Li2CaZnSb2 [P-4m2] | HSE06 | calculated bandgap energy 1.21 eV
Zn5Pb [R32], on the lattice of Ni5Pb | PBEsol | calculated bandgap energy 0.00 eV
Rb2Na2HgP2 [R-3m] | HSE06 | calculated bandgap energy 1.51 eV
Cd7S5Te2 [R3m] | HSE06 | calculated bandgap energy 0.66 eV
Sc6RhAs2 [P-62m] | r2SCAN | calculated bandgap energy 0.00 eV
Rb2MgIBr3 [Immm] | HSE06 | calculated bandgap energy 4.38 eV
PdSe (palladium monoselenide) [P42/mbc], on the r2SCAN structure | r²SCAN0 | calculated bandgap energy 1.64 eV [lab value: PdSe (P42/m): band gap 0.2 eV (thermal gap)]
Rh2ZnAl [P4/mmm] | LDA | calculated bandgap energy 0.00 eV
Rb3Li3Zn3TeS5 [Imm2] | DD-r²SCANH with spin-orbit coupling | calculated bandgap energy 3.14 eV
Sr4Sn2Se9 [Pbam] | HSE06 | calculated bandgap energy 1.58 eV
La4ScGa3O12 [P-1] | HSE06 | calculated bandgap energy 6.06 eV
NaSb3O4Cl2 [Amm2] | HSE06 | calculated bandgap energy 2.81 eV
WRhNi2 [I4/mmm], -0.5% biaxial strain in the (100) plane | PBEsol | calculated bandgap energy 0.00 eV
Y4P3Bi [Pm-3m] | TASK | calculated bandgap energy 0.00 eV
Na3PO4·3H2O [R3] | r2SCAN | calculated bandgap energy 5.46 eV
Bi0.25Sc0.75FeO3 [R3c], random solid solution | HSE06 | calculated bandgap energy 2.92 eV
Ba2Pt6InGe [C2/m] | r2SCAN | calculated bandgap energy 0.00 eV
Rb2K3NaF6 [C2/m] | HSE06 | calculated bandgap energy 7.92 eV
Co3Pd4Ni [Pmm2], +1% uniaxial strain along [010] | HSE06 | calculated bandgap energy 0.00 eV
CaAg2(CO3)2 [R-3] | HSE06 | calculated bandgap energy 3.29 eV
defect chalcopyrite mercury selenogallate [I-4], on the r2SCAN+rVV10 structure | evGW0 | calculated bandgap energy 2.24 eV [lab value: band gap 1.8 eV (powder, 295 K, diffuse reflectance)]
Li2BaTe2 [P-3m1] | r2SCAN | calculated bandgap energy 2.54 eV
Y2ON [C2/c] | HSE06 | calculated bandgap energy 0.00 eV
Sc2AgCu2 [I4/mmm] | vdW-DF-cx | calculated bandgap energy 0.00 eV